DFT results

BaMgTe2O7 (space group Ama2, #40), N-for-O substitution (NO), crystallographic site 4b, atomic coordinates (0.25, 0.49, 0.96)
functional: r2SCAN with HSE06 band edges
(2+/3+) charge transition level above the VBM: 0.98 eV
(2+/3+) charge transition level below the CBM: 2.83 eV
(1+/2+) charge transition level above the VBM: 1.03 eV
(1+/2+) charge transition level below the CBM: 2.79 eV
(0/1+) charge transition level above the VBM: 1.73 eV
(0/1+) charge transition level below the CBM: 2.09 eV

KPu2F8 (space group C2/m, #12)
functional: r2SCAN
average volume per atom: 15.1 Å³ per atom

Nb3W2S10 (space group P-3m1, #164), pH: 7
functional: a Pourbaix diagram (r2SCAN, with tabulated energies of ions and oxides)
energy above the Pourbaix hull at pH = 7 and E = 1.23 V: 6.25 eV/atom
atomic fraction lost to dissolution or gas evolution at pH 7 and 1.23 V (excluding O and H): 80 %

Y6Si2PTe3 (space group C2/m, #12)
functional: PBEsol
average volume per atom: 25.8 Å³ per atom

ordered SnS1.5Te0.25Se0.25 (space group Pm, #6)
functional: r2SCAN+D3(BJ)
density of states within about 0.4 eV of the Fermi energy: 0.073 states/eV per atom
highest zone-center phonon frequency of the computed cell: 335.3 cm-1
E_mix (ref. Sn2S3Se and Sn2S3Te, both Pmn21): 2.527 meV/atom

Hf2PtGe (space group P2_1/m, #11), +1.5% biaxial strain in (001), no Poisson relaxation
functional: PET-OMat-S (machine-learned potential)
strain-induced change in total energy: 8.429 meV/atom
mean biaxial stress (tension positive): 4.559 GPa

Hf2VN4 (space group P6_3/mmc, #194)
functional: r2SCAN+rVV10
remark: the magnetic order is undecided
max. atomic moment: 0.79 μ_B
saturation magnetic polarisation J_s: 0.13 T
abs((N_↑ − N_↓)/(N_↑ + N_↓)) at E_F: 87 %
min(E_non-FM) − E_FM: 2 meV per magnetic atom

KMg2Cd2As3 (space group R-3m), (10-14) surface
functional: r2SCAN
E_surf: 0.41 J m-2

Y2MgSe4 spinel, Al-for-Mg substitution (AlMg)
functional: HSE06
(0/1+) charge transition level above the VBM: 2.13 eV
(0/1+) charge transition level below the CBM: 0.04 eV

zinc-blende boron nitride, interstitial Hf diffusion, net charge +4
functional: r2SCAN
remark: this method missed its lab check
migration barrier in all three dimensions: 4.16 eV

F-43m BAs(110) on R-3m YOF(0001)
functional: r2SCAN+rVV10 with HSE06 band edges
valence band offset ΔE_v (positive if lower in YOF): 3.83 eV
conduction band offset ΔE_c (positive if lower in YOF): -1.07 eV

K2TlGaCl4 (space group P2/m)
functional: r2SCAN+rVV10
theoretical E_g: 3.73 eV

chalcopyrite BeGeN2, Be monovacancy (VBe)
functional: HSE06
(2+/3+) charge transition level above the VBM: 0.01 eV
(2+/3+) charge transition level below the CBM: 4.45 eV
(1+/2+) charge transition level above the VBM: 0.93 eV
(1+/2+) charge transition level below the CBM: 3.53 eV
(0/1+) charge transition level above the VBM: 0.99 eV
(0/1+) charge transition level below the CBM: 3.47 eV

TbScFe2Si4 (100) surface (space group P2_1/m, #11), alternative termination, non-spin-polarized
functional: r2SCAN
E_surf: 1.53 J m-2

TiSi2 contact on CdSe(000-1)
functional: r2SCAN with HSE06 band edges
remark: this method failed a lab check: a barrier's change between two contacts on one III–V crystal; this method failed a lab check: a barrier's change between two nitrides or other such compounds on Si or Ge
Schottky barrier to the conduction band: 0.21 eV
Schottky barrier to the valence band: 1.20 eV

Na6P4O10·4H2O (space group P-1)
functional: r2SCAN
high-frequency dielectric constant ε_∞: 2.43
ε_ion: 3.75
index of refraction: 1.56
double refraction: 0.100
normal-incidence reflectance below the band gap: 0.048
electronic polarizability: 27.7 Å³ per formula unit